r2SCAN+rVV10 gives barium strontium lead chloride (BaSr2PbCl8) (Pmmm) a distance to the convex hull of 23 meV per atom, a cohesion energy of 4.21 eV atom⁻¹, a mass density of 3.83 g/cm3 and a formation energy with SOC of -2.540 eV atom⁻¹.
r²SCAN gives Sb3O4Cl (P2/c) a highest longitudinal-optic (LO) polar mode frequency of 770 cm-1.
r²SCAN gives a random alloy of Cu2Cd0.625Zn0.375GeS4 (Pmn21) a mean atomic volume of 19.3 Å^3/atom.
r²SCAN gives glassy Fe0.83B0.17 (remark: a learned potential made the glass) a ρ of 7.418 g/cm3, a mean number of nearest neighbours of 12.339, a mean bond length of 2.490 Å and a per-atom formation energy of 0.045 eV atom⁻¹.
r2SCAN+rVV10 with HSE06 band edges predicts that a Mg_Ge center in MgGeSb2 (I-42d) (at the allowed chemical potentials that minimize its formation energy) (remark: further charges may be stable) has a formation energy for E_F in the middle of the band gap of 0.75 eV.
HSE06 gives O1-LiTiS2 a calculated minimum direct band gap of 1.49 eV.
TASK gives Ga4Al3N2As5 (Imm2) a CBM effective mass of 0.15 mₑ.
HSE06 gives MnFeNi6 (P4/mmm) a formation energy from the elements of -0.27 eV atom⁻¹.
r²SCAN gives indium selenide (InSe3) (P1) a calculated Kane energy parameter of the lowest vertical band-to-band transition of 0.12 eV.
r2SCAN+U gives rubidium lithium plutonium fluoride (Rb3Li2PuF9) (P-3m1) a distance to the convex hull of 74 meV per atom and a mass density of 4.75 g/cm3.
r2SCAN+rVV10 gives thallium platinum iodide (Tl2PtI4) (P4/mmm) an energy separation ΔE to the next valence band of 0.17 eV.
r²SCAN predicts that 4H-SiC covered by B0.6Ta0.4O1.9 (remark: a learned potential made the glass) has a ρ (insulator) of 4.281 g/cm3 and a high-frequency dielectric constant of the insulator of 2.887.
r²SCAN predicts that cesium rubidium plutonium oxide (Cs2Rb3PuO6) (C2/m) has a magnetization of 0.044 T.
r2SCAN+U predicts that copper chromium fluoride (Cu2CrF6) (Pnnm) has a 44 component of the elastic stiffness tensor in Voigt notation of 23.4 GPa, a 55 component of the elastic stiffness tensor in Voigt notation of 14.5 GPa and a 66 component of the elastic stiffness tensor in Voigt notation of 16.1 GPa.
r2SCAN+rVV10 gives Na3Sr2EuBiP2 (Amm2) a hole effective mass along a of 2.9 mₑ.
r2SCAN shifted to the HSE06 gap predicts that NaMgP (P4/nmm) has a static refractive index n(0) of 2.53, an electronic part of the relative permittivity (ε_el) of 6.38, an index of refraction at 589 nm of 2.80, a long-wavelength birefringence of 0.055, a Δn at 589 nm of 0.096 and a direct absorption onset at α = 1 μm⁻¹ of 2.43 eV.
HSE06 gives β-CuI (P-3m1) an electronic part of the relative permittivity (ε_el) of 4.95, a real part of the refractive index of 2.22, a birefringence Δn of 0.083, an electronic zero-frequency reflectivity R(0) of 0.144 and an electronic polarizability volume of 7.10 Å³ per formula unit. When CuI (F-43m) is measured, the electronic permittivity is 4.84 and the refractive index is 2.34 (printed as n_e).
PBE0 gives strontium tantalum oxide (SrTa2O6) (Pnma) a cell length a of 11.050 Å, a b-axis lattice constant of 7.633 Å and a lattice constant c of 5.626 Å. Experimentally, it has a = 11.013, b = 7.632, c = 5.621 Å (diffraction, on the paper's own axes).
HSE06 predicts that a Si_Be center in MgBeSi2P4 (I-4) (remark: further charges may be stable) has a trap level E_t − E_v (2+/1+) of 1.41 eV, a trap depth E_c − E_t (2+/1+) of 0.56 eV, a trap level E_t − E_v (1+/0) of 1.82 eV and a donor ionization energy (1+/0) of 0.16 eV.
PBEsol gives Ti substituting for Si in MgCu2SiS4 (Pmn21) (1 in 4) a calculated width of the largest electronic gap close to E_F of 1.291 eV and a calculated HOMO-LUMO gap of 1.291 eV. In experiments on undoped MgCu2SiS4 (orthorhombic, Pmn21), the band gap is 3.2 eV.
r2SCAN+U gives barium iron molybdenum oxide (Ba2FeMoO6) (Immm) a net magnetic moment μ of 0.00 Bohr magnetons per atom. When Ba2FeMoO6 (Fm-3m) is measured, the saturation moment per atom is 0.37 μB (polycrystal, 8 K, SQUID magnetometry).
r²SCAN predicts that AuAsO2 (P21/m) (under biaxial strain of +0.8% in the (001) plane) (remark: doubtful: this method may have relaxed the cell to another structure than the given one) has a min. optical phonon freq. at Γ (imag. as negative) of 66.83 cm-1 and an average electronic part of the relative permittivity of 6.225.
HSE06 + SOC predicts that electrons as charge carriers in β-Li2SO4 has a thermopower at 300 K for a doping level of 1e+18 cm⁻³ of -434 μV K⁻¹, a thermopower at 300 K for a doping level of 1e+19 cm⁻³ of -241 μV K⁻¹ and a thermopower at 300 K for a doping level of 1e+20 cm⁻³ of -84 μV K⁻¹.
r2SCAN+rVV10 predicts that thallium samarium dysprosium sulfide (Tl4SmDy3S8) (R-3m) (remark: 4f levels left out) has a distance to the convex hull of 2 meV per atom, a mass density of 6.85 g/cm3 and a formation energy with SOC of -1.693 eV atom⁻¹.
r2SCAN+rVV10 shifted to the HSE06 gap predicts that sodium holmium scandium selenide (Na3Ho2ScSe6) (C2/m) (remark: 4f levels left out) has a calculated onset energy in excess of the band gap E_g of 0.83 eV, a direct absorption onset at α = 10 μm⁻¹ of 3.41 eV, an α_direct at λ = 589 nm of 0.00 per μm and a η_max of an ideal 0.5 μm thick solar cell (direct transitions only) of 1.7 %.
r²SCAN predicts that intermetallic V7Cu (I4/mmm) has a mass density of 6.687 g/cm3, an average distance from each atom to its closest neighbor of 2.533 Å, a cell length a of 4.176 Å, a lattice constant c of 11.97 Å and a ⟨d_NN⟩ (Cu site, 8-fold coordination) of 2.585 Å.
r²SCAN gives Sc2(HPO3)3 (P63/m) (at 300 K) a cubic anharmonic force as a percentage of the harmonic force at classical thermal displacements of 15.
HSE06 gives MnZr2S4 (C2/m) a calculated energy gap of 0.00 eV.
r²SCAN gives intermetallic Sr2CuSn3 (Fmmm) a Sr 4d PDOS at E_F (states/eV/Sr atom) of 0.23, a Cu 3d PDOS at E_F (states/eV/Cu atom) of 0.041, a Sn 5s PDOS at E_F (states/eV/Sn atom) of 0.007 and a Sn 5p PDOS at E_F (states/eV/Sn atom) of 0.19.
HSE06 gives barium bismuth indium sulfide (Ba2BiInS5) (Cmc21) a calculated minimum direct band gap of 2.83 eV.
r²SCAN gives intermetallic La2NiRh (Amm2) an electric field gradient V_zz at Ni of 4.38 ×10²¹ V/m², an asymmetry parameter η of the Ni EFG tensor of 0.52, an unsigned quadrupole coupling constant (QCC) of Ni of 17.1 MHz, a frequency of the uppermost Ni NQR line of 8.95 MHz, an electric field gradient V_zz at Rh of 4.95 ×10²¹ V/m² and an asymmetry parameter η of the Rh EFG tensor of 0.54.
r²SCAN predicts that intermetallic LaAgGa6 (P4/mmm) has a La 5d PDOS at E_F (states/eV/La atom) of 0.27, a La 4f PDOS at E_F (states/eV/La atom) of 0.14, an Ag 4d PDOS at E_F (states/eV/Ag atom) of 0.026, a Ga 4s PDOS at E_F (states/eV/Ga atom) of 0.050 and a Ga 4p PDOS at E_F (states/eV/Ga atom) of 0.15.